We ran DFT (PBEsol) on MnPd$_{5}$Bi (P4/mmm) (spin spiral with a rotation angle of 120°) and found that its average nearest-neighbor distance is 2.725 Å. We ran r2SCAN+rVV10 on Sb2Te3 on BiBrTe and found that its interlayer binding energy is 13.07 meV/Å^2 and its interface spacing is 3.657 Å. When electron transport in MgC$_{2}$ (P4$_{2}$/mnm) is calculated with HSE06 + SOC, the Seebeck coefficient α for a doping density of 1e+18/cm³ at 600 K is -492 uV/K, the Seebeck coefficient α for a doping density of 1e+19/cm³ at 600 K is -296 uV/K and the Seebeck coefficient α for a doping density of 1e+20/cm³ at 600 K is -122 uV/K. We ran HSE06 hybrid DFT on NiRe2O8 (C2/m) and found that its high-frequency dielectric constant ε$_{∞}$ is 3.27, its refractive index n is 1.81, its n$_{max}$ − n$_{min}$ is 0.077, its sub-gap reflectivity R is 0.083 and its electronic polarisability is 16.1 Å³ per formula unit. When Li$_{3}$Rh$_{2}$Ga (P-3m1) is calculated with r2SCAN meta-GGA, the magnetization M is 0.0 μ_B/atom. We ran HSE06 hybrid DFT on SrZn2Si2N (Fmmm) and found that its computed band gap E$_{g}$ is 0.0 eV. When Cs6OTe2 (Fm-3m) is calculated with r2SCAN+D3(BJ)-ATM, the lowest optical phonon frequency at Γ (imaginary shown as negative) is 25.62 cm⁻¹, the direction-averaged optical dielectric constant is 4.158, the polarization-averaged long-wavelength refractive index is 2.039 and the birefringence Δn (n$_{e}$ − n$_{o}$) is 0.000. Measurements on LiGaO2 (Pna21) find a volume of 10.75 Å³/atom (diffraction). We ran DFT (PBEsol) on LiGaO$_{2}$ (R-3m) and found that its mean atomic volume is 11 A^3/atom.